Simulation summary

ordered NaBr0.5Cl0.5 [R-3m, #166] by DFT-PBE -> volume 25 Å³ per atom
TbFeC2 [Amm2, #38] by r2SCAN, quasi-harmonic to first order -> mean linear thermal expansion at 300 K by r2SCAN 6.8 10⁻⁶/K, mean linear thermal expansion from 300 to 1000 K by r2SCAN 7.6 10⁻⁶/K, mean Grüneisen parameter at 300 K by r2SCAN 1.17, thermal pressure coefficient at 300 K by r2SCAN 2.90 MPa/K
spinel dimagnesium silicate, (001) plane strained biaxially by -0.8% by rigid-ion Morse (force field) -> energy relative to the unstrained cell 1.271 meV/atom, mean in-plane stress, positive in tension -2.672 GPa
AsBr2Cl5 [P2_1, #4] by r2SCAN+D4 -> theoretical band gap 1.8 eV
Mn2CrHf2N5 [R-3m, #166] by r2SCAN+rVV10 -> largest atomic moment 3.57 μB, magnetisation 0.00 T, lead of parallel spins over the best other order -366 meV per magnetic atom
RuRhSb2 [P21/m], element: Sb by r2SCAN, harmonic -> lowest optical phonon at Γ (negative if imaginary) by r2SCAN 84 cm⁻¹, highest phonon at Γ without the LO shift by r2SCAN 242 cm⁻¹, lowest phonon among the waves that double the cell (negative if imaginary) by r2SCAN 60 cm⁻¹, most imaginary phonon (negative, or 0 if there is none) by r2SCAN 0 cm⁻¹, top of the phonon spectrum by r2SCAN 251 cm⁻¹, mean phonon frequency by r2SCAN 156 cm⁻¹
Ba4Sb2O [I4mm] by DFT (r2SCAN) -> mean mass of the heavier carrier 0.39 mₑ
zinc monoselenide by GW (G0W0 from PBE) -> theoretical band gap 2.4 eV [expt.: band gap = 2.67 eV (cubic, 300 K)]
ordered Sc0.5In0.5N [P4/mmm, #123] by SCAN -> theoretical smallest direct gap 1.361 eV
rock-salt RbCl [Fm-3m] by HSE06@PBE -> theoretical band gap 6.3 eV [expt.: band gap = 8.5 eV (NaCl structure)]
HfRuNiSi2 [I-4m2, #119] by DFT-PBEsol -> density of states within about 0.2 eV of the Fermi level 0.449 states/eV per atom, shear modulus (Hill average) 96.49 GPa, Young's modulus (Hill average) 249.9 GPa, elastic constant C11 297.6 GPa, elastic constant C12 155.8 GPa, elastic constant C13 142.3 GPa
beta-cadmium monouranate by r2SCAN+rVV10 -> density 8.15 g/cm³, energy above competing phases 5 meV/atom, cohesive energy 5.80 eV/atom
NaYCl4 [P-1, #2] by hybrid DFT (HSE06) -> theoretical band gap 5.8 eV
Hg3NbF6 [P-31m, #162] by DFT (r2SCAN) -> least plasma energy over polarisations 0.07 eV, share of sunlight that a flat surface absorbs 35 %
GaLu2InO6 [R3] by MACE-MPA-0+D3(BJ) (machine-learned potential) -> elastic constant C44 70.31 GPa, highest zone-centre vibration of the computed cell 613.6 cm⁻¹, energy of mixing from GaIn3O6 and GaLu3O6 in the R3 structure -1.234 meV/atom, Poisson's ratio (Hill average) 0.318, longitudinal speed of sound in a polycrystal 5.469 km/s, transverse speed of sound in a polycrystal 2.824 km/s
NbS4 [C2/m], no spin by HSEsol -> volume 25 Å³ per atom
BaAgCuS2 [I-4m2] by DFT (r2SCAN) -> volume 21 Å³ per atom
ZrNb3C4 [Pm-3m, #221] by DFT (LDA) -> density of states within about 0.4 eV of the Fermi level 0.328 states/eV per atom
bismuth(III) fluoride [P6_3/mmc, #194] by G0W0 from r2SCAN (with r2SCAN's spin-orbit coupling added) -> theoretical least direct gap by G0W0 with spin-orbit coupling 6.71 eV, theoretical excess of the least direct gap over the band gap by G0W0 with spin-orbit coupling 0.00 eV
In2ZrF6 [P4_2/m, #84] by DFT-PBE -> volume 29 Å³ per atom
Sr2CdZnO4 [Cm, #8] by DFT (r2SCAN) -> energy above competing phases 20 meV/atom
barium tellurite [R3m, #160] by HSE06, on the structure from r2SCAN -> electronic permittivity in HSE06 4.16
AlN [F-43m] by PET-OMAD-S (machine-learned potential) -> bulk modulus 194 GPa [expt.: AlN (wurtzite, P63mc): bulk modulus = 209.5 GPa (derived from measured elastic constants)]
InGaS2 [R3m], sheet, 4 layers by PET-MAD-S 1.6+D3(BJ) (machine-learned potential) -> cleavage energy 0.3 J/m²
NaCaAs [F-43m, #216], temperature: 300 by DFT (r2SCAN) -> lattice thermal conductivity in its best direction at 300 K by the Boltzmann equation in r2SCAN 7.45 W/(m K), mean lattice thermal conductivity with one isotope of each element at 300 K by the Boltzmann equation in r2SCAN 7.51 W/(m K), share of the heat-carrying phonons' scattering that is by four-phonon collisions at 300 K by the Boltzmann equation in r2SCAN 12 %, free path beyond which half of the heat is carried at 300 K by the Boltzmann equation in r2SCAN 16.8 nm
BiSbTe3 [P2/m, #10], sheet, 1L nanosheet by SevenNet-0+D3(BJ) (machine-learned potential) -> cleavage energy 0.4 J/m²
La2YbTh2 [R-3m, #166] by DFT (r2SCAN) -> volume 35 Å³ per atom
hexagonal La2O3 [P-3m1], -1.2% uniaxial strain along [0001] by LAK -> energy relative to the unstrained cell 0.875 meV/atom, uniaxial stress, positive in tension -1.080 GPa
ZrIBr [P2_1/m, #11], ISPIN = 1 by HSEsol -> theoretical least direct gap 0.75 eV, density 5.60 g/cm³
Nb2ZrTiN4 [P4mm, #99] by SevenNet-l3i5 (machine-learned potential) -> volume 11 Å³ per atom
titanium(III) nitride, under 2.5 GPa by DFT (r2SCAN) -> volume 9 Å³ per atom [expt.: TiN (Fm-3m) at ambient pressure: volume = 9.51 Å³/atom (diffraction)]
KCoClF3 [P4bm, #100] by hybrid DFT (HSE06) -> theoretical least direct gap 2.40 eV